Calculated properties

compound	space group	method	result	measured
titanite-type CaAlSiO4F	-	DFT-r2SCAN	isochoric heat capacity (50 K) 10.4 J/(mol K); isochoric heat capacity (100 K) 40.8 J/(mol K); isochoric heat capacity (200 K) 99.2 J/(mol K); isochoric heat capacity (298 K) 134.4 J/(mol K); isochoric heat capacity (600 K) 176.8 J/(mol K); isochoric heat capacity (1000 K) 190.4 J/(mol K)	heat capacity = 137.4 J/(mol K) (powder, 300 K, DSC)
Rh2ZrAl	Fm-3m	DFT-r2SCAN	energy above hull 20 meV/atom; cohesive energy 6.06 eV/atom; states at Fermi level 0.85 per eV per atom; unenhanced Sommerfeld coefficient 8.00 mJ/(mol K²); density 8.62 g/cm³	-